formula  symmetry  case  theory  calculated band-gap energy [eV]  lab value
SrCo4O8  C2/m  -  HSE  2.47  -
Sc4As3S  Cmmm  biaxially strained by +1% in the (001) plane  HSE  0.00  -
TaAu  P4/nmm  +2.4% axial strain along [100] at fixed cross-section  GGA-PBEsol  0.00  -
NaAmMo2O8  I-4  -  HSE  3.40  -
Ta2Ru  C2/m  +2.4% uniaxial strain along [100], other dimensions held  HSE  0.00  -
TiNbMoZn  P4mm  -3% uniaxial strain along [001]  LDA  0.00  -
MoNi2B4  Immm  -  r²SCAN  0.00  -
Ba2V5O8(PO4)4  Cm  -  HSE  1.54  -
Cs4IrO4  I4/m  -  r2SCAN+rVV10  0.97  -
RbNaTeBr6(11-20)  P312  14.7 Å slab  HSE  2.18  -
InSbSe2  P4/mmm  -  LDA (VWN)  0.00  -
CsCl-type MnNi  -  -  HSE  0.00  MnNi (L1_0, P4/mmm): band gap 0 eV (a metal, no gap)
InSCl  R3m  -  HSE06+D3  3.40  -
MgSiAsP  I212121  -  HSE  1.89  -
Ce3Co11B4  P6/mmm  -  r²SCAN  0.00  -
Mg3MnO4  Pmmm  -  optB86b-vdW  1.59  -
Ca2RhNiZn  Imm2  under 9 GPa pressure  HSE  0.00  -
Cs3Mg2PaS6  C2/m  -  HSE  3.35  -
yttrium indium oxide (YInO3)  P6_3/mmc  -  HSE  3.57  YInO3 (P63cm): band gap 3.8 eV (powder, diffuse reflectance edge)
CdSnSbP  I2_12_12_1  -  HSE  0.38  -
Ca2LaZn3  P4/mmm  -  HSE  0.00  -
litharge (lead(II) oxide)  -  -  HSE  1.89  band gap 1.9 eV (tetragonal, indirect)
Ag3NbS4  Pmn21  -  HSE  2.03  -
GaAl4N2As3  I-4m2  at 3 GPa  GGA-PBEsol  0.00  -